DFT (PBEsol) predicts that rock-salt lead telluride (Fm-3m) has a volume of 33.3 Å³ per atom. As measured, PbTe (Fm-3m) has a volume of 33.60 Å³/atom (diffraction).
DFT (PBEsol) gives ScGaN2 (P3m1) a volume of 12.8 Å³ per atom.
r2SCAN meta-GGA gives LiTbCr2O8 (P-4n2) a volume of 14.6 Å³ per atom.
r²SCAN+rVV10 predicts that monoclinic NaNi2AlO6 (Cm) (spin-restricted) has a volume of 10.0 Å³ per atom.
PBEsol+D3 gives half-Heusler LiZnAs (F-43m) (at 12 GPa) a volume of 14.5 Å³ per atom.
HSE06 hybrid DFT gives tetragonal LiAlSiS4 (I-4) a volume of 20.8 Å³ per atom.
r2SCAN meta-GGA gives AgFeSe2 (P-4m2) a volume of 24.0 Å³ per atom.
PET-OMAD-S (machine-learned potential) predicts that hexagonal-diamond germanium (P6_3/mmc) (P = 1.5 GPa) has a volume of 22.3 Å³ per atom. Measurements on Ge (Fd-3m) at ambient pressure find a volume of 22.64 Å³/atom (298 K, diffraction).